First-principles data

Task: estimate the r2SCAN result for CuIn2GaO5 (space group C2/m).
Answer: density 6.30 g/cm³ and cohesive energy 4.52 eV/atom

Task: estimate the r2SCAN result for La3AgAl2 (space group P4/mmm).
Answer: interband ε2 (0.5 eV) 27, interband ε2 (0.75 eV) 30, interband ε2 (1 eV) 38, interband ε2 (1.25 eV) 35, interband ε2 (1.5 eV) 38 and interband ε2 (2 eV) 21

Task: estimate the HSE06 result for Ru2Al3 (space group I4/mmm) (-1% [100] uniaxial strain).
Answer: calculated band gap 0.00 eV

Q: What does r2SCAN+rVV10 give for CaICl (space group C2/m)?
A: The bulk modulus is 15 GPa.

Task: estimate the r2SCAN+U and HSE06 result for Ba3Fe2TiO9 (space group P6_3mc).
Answer: largest shear thickness coupling k2 0.7 %, largest clamped film e31f 0.44 C/m² and largest harvesting figure 0.7 GPa

Q: What does HSE06 give for Ga_Al in BaZn3Al4 (space group P4/mmm) (1 in every 16 substituted) (remark: doubtful: it includes the strain energy of another functional's geometry)?
A: The substitution energy is -0.13 eV.

Q: What does r2SCAN+U+rVV10 give for CsAg2MnCl6 (space group P-1)?
A: The field gradient Vzz (Mn) is 2.25 ×10²¹ V/m², the field gradient's asymmetry (Mn) is 0.41, the quadrupole coupling size (Mn) is 18.0 MHz and the highest NQR line (Mn) is 5.22 MHz.

Q: What does LDA give for SrCaY4O8 (space group F-43m)?
A: The volume is 15.5 Å³ per atom.

Task: estimate the r2SCAN result for V3MnIr6 (space group P2_1/m).
Answer: net magnetic moment 0.00 μB per atom

Task: estimate the HSE06 result for the MgZrPtPd(110) surface (space group F-43m) (13.7 Å thin film) (remark: doubtful).
Answer: density of states within about 0.2 eV of the Fermi level 0.525 states/eV per atom

Task: estimate the LDA result for Ti2TaAl9 (space group Fmmm).
Answer: density of states within about 0.4 eV of the Fermi level 0.356 states/eV per atom

Q: What does r2SCAN give for Y2NiAl4Ge2 (space group I4/mmm)?
A: The nearest neighbours (Ni–Al) is 2.44 Å, the nearest neighbours (Al–Ge) is 2.75 Å and the nearest neighbours (Y–Ge) is 2.95 Å.

Q: What does r2SCAN give for Co2NiPt (space group Pmma)?
A: The states at Fermi level with spin-orbit coupling is 0.75 per eV per atom and the cohesive energy with spin-orbit coupling is 4.81 eV/atom.

Task: estimate the r2SCAN result for La3ZnAlS7 (space group P63).
Answer: field gradient Vzz (La) 9.19 ×10²¹ V/m², field gradient's asymmetry (La) 0.77, quadrupole coupling size (La) 45.8 MHz, highest NQR line (La) 9.18 MHz, field gradient Vzz (Zn) 16.2 ×10²¹ V/m² and field gradient's asymmetry (Zn) 0.00

Q: What does r2SCAN and r2SCAN+rVV10 give for Al4SbAs3 (space group P-43m)?
A: The electronic permittivity is 8.80, the ionic permittivity is 1.86, the refractive index is 2.97, the birefringence is 0.000, the reflectance below the gap is 0.246 and the electronic polarisability is 33.5 Å³ per formula unit.

Task: estimate the r2SCAN result for PuPtIn (space group P-62m).
Answer: states at Fermi level with spin-orbit coupling 1.00 per eV per atom

Q: What does r2SCAN+rVV10 shifted to the HSE06 gap give for C8H22CeCl3O3 (space group P-1)?
A: The onset of direct absorption at 1 per μm is 6.86 eV, the calculated onset above band gap is 2.22 eV, the onset of direct absorption at 10 per μm is 8.38 eV, the direct absorption at 589 nm is 0.00 per μm and the efficiency of an ideal solar cell 0.5 μm thick by direct absorption is 0.0 %.

Task: estimate the r2SCAN+U result for Cu5Cr2O2(PO4)4 (space group C2).
Answer: net magnetic moment 0.00 μB per atom

Q: What does r2SCAN give for ZrPdAs2 (space group P4/nmm)?
A: The nearest neighbours (Pd–As) is 2.59 Å, the nearest neighbours (As–As) is 2.74 Å and the nearest neighbours (Zr–As) is 2.87 Å.

Q: What does r2SCAN give for the Y3Ta3OsIr4PtSb6(10-12) surface (space group P-62m)?
A: The work function is 3.77 eV.

Task: estimate the r2SCAN result for K2ZnHfO4 (space group I-4).
Answer: nearest neighbours (Hf–O) 1.95 Å, nearest neighbours (Zn–O) 1.97 Å and nearest neighbours (K–O) 2.67 Å

Q: What does r2SCAN give for Hf2Ga (space group I4/mcm)?
A: The volume is 19.5 Å³ per atom.
Experimentally, Hf2Ga (I4/mcm) has a volume of 19.74 Å³/atom (diffraction).

Q: What does r2SCAN+rVV10 give for PmTbIn2Te4 (space group P2/m)?
A: The permittivity at 633 nm (ε1) is 16 and the permittivity at 633 nm (ε2) is 2.9.

Task: estimate the HSE06+BSE result for zircon-type HfSiO4 (ε_biax = +2% in the (110) plane).
Answer: binding energy of the lowest direct exciton 0.967 eV, energy of the lowest bright exciton 6.519 eV and refractive index at 589 nm with excitons 2.021

Task: estimate the r2SCAN result for Ca3CuIrO6 (space group C2/c) (calculated at 600 K).
Answer: frequency below which heat is carried in 100 nm grains (50%) 69 cm-1 and frequency below which heat is carried in 100 nm grains (90%) 316 cm-1

Q: What does PBEsol give for NbMn4Cd (space group F-43m) (cell parameters taken from NbMn4In) (remark: without LO-TO splitting)?
A: The highest zone-center phonon frequency is 313 cm⁻¹.

Q: What does HSE06 give for K2NaPaBr8 (space group P2/m)?
A: The calculated least direct gap is 2.24 eV, the calculated band gap with spin-orbit coupling is 2.00 eV and the calculated least direct gap with spin-orbit coupling is 2.02 eV.

Task: estimate the r2SCAN result for Li5Ce3S8 (space group R-3m).
Answer: volume 20.8 Å³ per atom

Task: estimate the r2SCAN+U result for Sr4FeMoO8 (space group C2/m).
Answer: mean electron effective mass 1.30 electron masses

Task: estimate the HSE06 result for kotoite (Mg3(BO3)2).
Answer: calculated least direct gap 7.62 eV

Task: estimate the r2SCAN+rVV10 result for BaLaAgSe3 (space group Cmcm).
Answer: gap slope with pressure -31.0 meV/GPa, calculated gap slope with log volume 1.40 eV, calculated least direct gap slope with log volume 0.30 eV and hydrostatic bulk modulus 45.0 GPa

Q: What does r2SCAN give for MgTi2Ni3 (space group P4/mmm)?
A: The log moment slope with log volume is 0.94 and the hydrostatic bulk modulus is 121 GPa.